Computed values

Within r²SCAN, FrLi3Cl4 [Cmcm, no. 63] is found to have a distance to the next valence band of 0.00 eV.
Within r²SCAN, Cd3FeSe4 [Pmm2, no. 25] is found to have a formation energy of -0.63 eV per atom.
Ca2LaInSe4 [P2/m, no. 10] (T = 300 K) was studied in r²SCAN+rVV10 (remark: These force constants put the top of the spectrum at 230 cm⁻¹, where frozen waves give 243, so the fit is doubtful), where its frequency below which heat is carried in 100 nm grains (50%) equals 49 cm-1 and its frequency below which heat is carried in 100 nm grains (90%) equals 122 cm-1.
Within r²SCAN, CuAu3 [I4/mmm, no. 139] is found to have a formation energy of -0.02 eV per atom. When CuAu3 (phase not stated) is measured, the formation enthalpy is -16.1 kJ/mol (298 K).
Within r²SCAN with HSE06 band edges, an oxygen-site vacancy in Lu2Ti4O11 [C2/c, no. 15] (site (0.13, 0.2, 0.95), multiplicity 8, Wyckoff letter f) (remark: further charges may be stable) is found to have an emission width at 300 K (hole capture at charge +1) of 0.69 eV.
Within r²SCAN+rVV10 with HSE06 band edges, cubic AlAs (110) with an α-CaF2 (110) overlayer is found to have a valence offset (film less substrate) of -5.66 eV and a conduction offset (film less substrate) of 1.85 eV.
Within r²SCAN, MgRhZn [Amm2, no. 38] is found to have an absorption of a small sphere in water (400 to 700 nm) of 20 μm²/μm³ and an absorption of a small sphere in water (700 to 1350 nm) of 4.8 μm²/μm³.
orthorhombic MgSiN2 [Pna21] (+0.8% biaxial strain in the (001) plane) was studied in PBEsol (remark: without LO-TO splitting), where its highest zone-center phonon frequency equals 941 cm⁻¹. Experimentally, unstrained MgSiN2 (wurtzite-derived orthorhombic, Pna21) has a highest zone-centre phonon of 1026 cm⁻¹ (powder, Raman).
Within SCAN, Bi2Ga4O9 [Pbam, no. 55] is found to have a bulk modulus of 103 GPa. As measured, it has a bulk modulus of 102 GPa (synchrotron powder XRD in diamond anvil cell).
Interstitial hydrogen in 10H-zinc sulphide [P6_3mc, no. 186] was studied in HSE06, where its transition level above valence band (+1/-1) equals 2.23 eV and its transition level below conduction band (+1/-1) equals 1.15 eV.
An antimony-site vacancy in SbSe2 [C2/m, no. 12] (growth conditions most conducive to defect formation) was studied in r²SCAN+rVV10 with HSE06 band edges, where its formation energy with Fermi level in mid gap equals 0.71 eV.
Within r²SCAN + SOC, holes in HgCdS2 [Pmn21] (remark: The undoped crystal's own electrons and holes change the coefficient by 10 μV/K or more up to 10¹⁸ per cm³ at 600 K and up to 10¹⁹ at 900 K, and the second set's often at heavier doping and lower temperature too. Those values, of which some even have their sign reversed, hang on the gap, and on giving electrons and holes the same relaxation time. r2SCAN usually makes a gap too narrow. HSE06 gives these bands a gap of 1.25 eV) is found to have a highest power factor over relaxation time (with a coefficient of at least 100 microvolt per K, 300 K) of 8.4 ×10¹⁰ W/(m K² s).
Sr2InRuO6 [P2_1/c, no. 14] was studied in r²SCAN, where its mean phonon frequency (Sr) equals 132 cm-1, its mean phonon frequency (In) equals 184 cm-1, its mean phonon frequency (Ru) equals 268 cm-1 and its mean phonon frequency (O) equals 390 cm-1.
Rh5CuAl4 [P4/mmm, no. 123] was studied in r²SCAN (remark: metallic, and in good metals electrons carry most of the heat), where its electronic thermal conductivity by Wiedemann Franz at 300 K equals 88 W/(m K), its bulk over shear modulus equals 1.92, its longitudinal sound speed equals 6.44 km/s, its transverse sound speed equals 3.57 km/s, its mean sound speed equals 3.97 km/s, its Debye temperature equals 502 K and its minimum lattice thermal conductivity equals 1.4 W/(m K).
Within PBEsol, CaCu2TiS4 [I222, no. 23] (3 GPa) is found to have a reflectance at 589 nm of 32.91 %, a refractive index at 589 nm of 3.311, an extinction coefficient at 589 nm of 1.076, a refractive index at 193 nm of 1.613 and an extinction coefficient at 193 nm of 1.586.
Within r²SCAN+rVV10, PrC12Br2 [Immm] is found to have a density of 3.50 g/cm³, an energy above competing phases of 75 meV/atom and a states at Fermi level of 0.15 per eV per atom.
Within r²SCAN + SOC, CrSbSe3 [P21/m] is found to have a magnetic anisotropy constant of 0.092 MJ/m³, a magnetic anisotropy energy of 0.069 meV per magnetic atom, a magnetic anisotropy field of 0.80 T, a magnetic hardness parameter of 1.18, a bound on the energy product of 17 kJ/m³ and a spin magnetisation of 0.29 T. Measurements on CrSbSe3 (Pnma) find a net moment of 0.6 μB/atom (at 1.8 K, by magnetometry, on a polycrystal).
NiCoRhO4 [P4_122, no. 91] was studied in r²SCAN+U (remark: without LO-TO splitting), where its highest zone-center phonon frequency equals 598 cm⁻¹.
SrPd2Si2 [I4/mmm, no. 139] was studied in r²SCAN, where its elastic constant (C11) equals 166 GPa, its elastic constant (C12) equals 59.5 GPa, its elastic constant (C13) equals 77.3 GPa, its elastic constant (C33) equals 144 GPa, its elastic constant (C44) equals 58.6 GPa and its elastic constant (C66) equals 37.5 GPa.
Cd2SiO4 [Pnma] was studied in HSE06, where its calculated band gap equals 3.35 eV.
Co2Pt3 [R-3m] was studied in PET-OMat-S (machine-learned potential), where its volume equals 14.0 Å³ per atom.
PdSn4P2 [P2/m] was studied in r²SCAN+rVV10, where its elastic constant (C44) equals 21.1 GPa, its elastic constant (C55) equals 35.5 GPa, its elastic constant (C66) equals 23.9 GPa, its elastic constant (C15) equals -22.8 GPa, its elastic constant (C25) equals -7.8 GPa and its elastic constant (C35) equals -9.4 GPa.
Within r²SCAN+U, FeTi(BO3)2 [R-3, no. 148] is found to have a net magnetic moment of 0.00 μB per atom.
Within PBEsol, BeZnSe2 [Pna2_1, no. 33] (6 GPa) is found to have a volume of 18.1 Å³ per atom.